Computed values

Q: What does r2SCAN, of the electrons alone, at long wavelengths give for Rb2Na3Nb5O15 (R3c)?
A: The birefringence is 0.094 and the refractive index is 2.215.

Q: What does r2SCAN, of the electrons alone, at long wavelengths give for Cs2KSc3Hf2S10 (Cm)?
A: The birefringence is 0.495 and the refractive index is 2.258.

Q: What does r2SCAN, of the electrons alone, at long wavelengths give for sulvanite-type Cu3TaS4 (P-43m)?
A: The birefringence is 0.000 and the refractive index is 2.443.
As measured, Cu3TaS4 (P-43m) has a refractive index of 2.45 (film, at 477 nm, optical interference fringes).

Q: What does r2SCAN, of the electrons alone, at long wavelengths give for Tl2Sn2Te3 (C2/m)?
A: The birefringence is 0.974 and the refractive index is 4.690.

Task: estimate the r2SCAN, of the electrons alone result for CaI3(SCN) (P2_1).
Answer: birefringence 1.490 and refractive index 2.466

Q: What does r2SCAN, of the electrons alone give for CaSb2Te4 (R-3m)?
A: The birefringence is 0.905 and the refractive index is 4.146.

Task: estimate the r2SCAN, of the electrons alone, at long wavelengths result for barium calcium cadmium antimonide (BaCaCdSb2) (Cmc2_1).
Answer: birefringence 0.094 and refractive index 3.250

Task: estimate the r2SCAN, of the electrons alone, at long wavelengths result for rubidium lithium tin telluride (RbLiSn2Te3) (R3m).
Answer: birefringence 1.139 and refractive index 3.488

Task: estimate the r2SCAN, of the electrons alone result for YCuOS (P4/nmm).
Answer: birefringence 0.207 and refractive index 2.544

Q: What does r2SCAN, of the electrons alone, at long wavelengths give for CdZnSi2As4 (I-4)?
A: The birefringence is 0.014 and the refractive index is 3.353.

Task: estimate the HSE06, of the electrons alone, at long wavelengths result for barium sulfide (BaS2) (C2/c).
Answer: birefringence 0.282 and refractive index 2.087

Task: estimate the HSE06, of the electrons alone, at long wavelengths result for Hf2O2(CO3)F2 (Amm2).
Answer: birefringence 0.190 and refractive index 1.552

Q: What does r2SCAN, of the electrons alone, at long wavelengths give for β-SeO2?
A: The birefringence is 0.316 and the refractive index is 1.996.
Measurements on SeO2 (P42/mbc) find a size of the birefringence of 0.03 (at 589 nm) and a refractive index of 1.76 (at 589 nm).

Task: estimate the r2SCAN, of the electrons alone, at long wavelengths result for Pb2SeI2 (P-3m1).
Answer: birefringence 0.466 and refractive index 2.811

Task: estimate the r2SCAN, of the electrons alone result for NbCO4 (Cmmm).
Answer: birefringence 0.241 and refractive index 1.967

Q: What does r2SCAN, of the electrons alone, at long wavelengths give for potassium strontium uranium oxide (K4SrU3O12) (Im-3m)?
A: The birefringence is 0.000 and the refractive index is 2.015.